Computed values

MgIn2S4 in Fd-3m was studied in DFT (r2SCAN), where its volume V at T = 300 K equals 22.72 Å³ per atom, its density ρ at T = 300 K equals 3.99 g/cm³, its static bulk modulus B0 equals 72 GPa, its 0 K bulk modulus equals 71 GPa, its 300 K bulk modulus equals 70 GPa and its constant-pressure heat capacity at 300 K equals 160.3 J/(mol K). In the lab, it shows a volume of 21.80 Å³/atom (diffraction) and a density of 4.132 g/cm³ (spinel, X-ray density).
Within DFT (r2SCAN), Y2(CO3)3 in I213 is found to have a volume V at T = 300 K of 13.67 Å³ per atom, a density ρ at T = 300 K of 3.10 g/cm³, a static bulk modulus B0 of 70 GPa, a 0 K bulk modulus of 69 GPa, a 300 K bulk modulus of 69 GPa and a constant-pressure heat capacity at 300 K of 216 J/(mol K).
Within DFT (r2SCAN), Ga3AlN4 in Cm is found to have a volume V at T = 300 K of 11.23 Å³ per atom, a density ρ at T = 300 K of 5.40 g/cm³, a static bulk modulus B0 of 201 GPa, a 0 K bulk modulus of 196 GPa, a 300 K bulk modulus of 195 GPa and a constant-pressure heat capacity at 300 K of 136.0 J/(mol K).
Within r²SCAN+rVV10, mercury cadmium telluride (HgCd7Te8) in F-43m is found to have a volume V at T = 300 K of 34.78 Å³ per atom, a density ρ at T = 300 K of 5.99 g/cm³, a static bulk modulus B0 of 43 GPa, a 0 K bulk modulus of 42 GPa, a 300 K bulk modulus of 42 GPa and a constant-pressure heat capacity at 300 K of 390 J/(mol K).
Sr3Al2N4 in Pnna was studied in DFT (r2SCAN), where its volume V at T = 300 K equals 15.86 Å³ per atom, its density ρ at T = 300 K equals 4.34 g/cm³, its static bulk modulus B0 equals 93 GPa, its 0 K bulk modulus equals 90 GPa, its 300 K bulk modulus equals 89 GPa and its constant-pressure heat capacity at 300 K equals 176.4 J/(mol K). In the lab, Sr3Al2N4 (orthorhombic) shows a density of 4.38 g/cm³ (single crystal, calculated from lattice parameters).
Within DFT (r2SCAN), hexagonal germanium dioxide (GeO2) is found to have a volume V at T = 300 K of 13.75 Å³ per atom, a density ρ at T = 300 K of 4.21 g/cm³, a static bulk modulus B0 of 40 GPa, a 0 K bulk modulus of 39 GPa, a 300 K bulk modulus of 39 GPa and a constant-pressure heat capacity at 300 K of 52.5 J/(mol K). In the lab, GeO2 (P3121) shows a volume of 13.54 Å³/atom (298 K, diffraction), a density of 4.2797 g/cm³ (α-quartz type, 299 K, X-ray density), a bulk modulus of 34.3 GPa (quartz structure, isothermal, no pressure derivative given, static compression) and a heat capacity of 52.1 J/(mol K) (hexagonal).
Within DFT (r2SCAN), CuAl2AsSe2 in I-4m2 is found to have a volume V at T = 300 K of 22.22 Å³ per atom, a density ρ at T = 300 K of 4.36 g/cm³, a static bulk modulus B0 of 73 GPa, a 0 K bulk modulus of 72 GPa, a 300 K bulk modulus of 71 GPa and a constant-pressure heat capacity at 300 K of 136.8 J/(mol K).